Simulation summary

Compound  Symmetry  System  Theory  Remark  Result  measured
Sc<sub>2</sub>Si  Cmcm, orthorhombic  -  r2SCAN  -  volume 20.5 Å³ per atom  -
K2AuBi  Cmcm  -  r2SCAN+rVV10 shifted to the HSE06 gap  -  refractive index at long wavelengths 2.96; electronic permittivity 8.74; refractive index at 589 nm 4.57; birefringence at long wavelengths 0.817; birefringence at 589 nm 2.432; onset of direct absorption at 1 per μm 1.80 eV  -
AlGaCu<sub>2</sub>Y  P4/nmm, tetragonal  -  r2SCAN  -  absorption of a small sphere in water (400 to 700 nm) 25 μm²/μm³; absorption of a small sphere in water (700 to 1350 nm) 4.3 μm²/μm³  -
LiCdBO3  P-1  at 300 K  r2SCAN  -  cubic forces at classical thermal displacements percent of harmonic 16; four phonon percent of heat carrying phonons scattering 12; tunnelling percent of conductivity 4  -
ilmenite-type CaSnO<sub>3</sub>(0001) contacted by CuAu-type NbIr(101)  -  -  r2SCAN+rVV10 with HSE06 band edges  this method failed a lab check: a barrier's change between two metals on one substrate  electron barrier -0.190 eV; hole barrier 4.99 eV  -
anticotunnite Mg<sub>2</sub>Si  -  at 8 GPa  r2SCAN  -  volume 17.5 Å³ per atom  Mg2Si (Fm-3m) at ambient pressure: volume = 21.34 Å³/atom (diffraction)
YCmO<sub>4</sub>  R-3m, rhombohedral  -  HSE06  -  theoretical gap of one spin 5.96 eV  -
Zn₃STeSe  Cc  -  Stillinger-Weber (force field)  -  shear modulus (Hill average) 34.17 GPa; Young's modulus (Hill average) 89.82 GPa; highest zone-centre vibration of the computed cell 428.4 cm⁻¹; energy of mixing from Zn3SSe2 and Zn3STe2 in the Cc structure 11.34 meV/atom; Poisson's ratio (Hill average) 0.314; longitudinal speed of sound in a polycrystal 4.988 km/s  -
Sn<sub>6</sub>TeSe<sub>5</sub>  C2/m, monoclinic  -  r2SCAN+rVV10  -  interband ε2 (0.5 eV) 18; interband ε2 (0.75 eV) 18; interband ε2 (1 eV) 25; interband ε2 (1.25 eV) 30; interband ε2 (1.5 eV) 37; interband ε2 (2 eV) 44  -
amorphous Ti<sub>0.33</sub>Pb<sub>0.28</sub>Nb<sub>0.2</sub>Si<sub>0.19</sub>O<sub>1.82</sub>  -  -  r2SCAN+rVV10  a learned potential made the glass; the cells have voids  harmonic heat capacity (500 K) 0.483 J/(g K); harmonic heat capacity (600 K) 0.502 J/(g K)  -
AgCaAsO<sub>4</sub>  Cmcm, orthorhombic  electrons as charge carriers  r2SCAN+SOC  -  highest power factor over relaxation time (300 K) 2.6 ×10¹⁰ W/(m K² s); highest power factor over relaxation time (600 K) 7.3 ×10¹⁰ W/(m K² s); highest power factor over relaxation time (900 K) 13 ×10¹⁰ W/(m K² s)  -
Zr6NiSn2H10  P-62c  -  r2SCAN  -  resistivity times mean free path along worst axis 38.6 ×10⁻¹⁶ Ω m²  -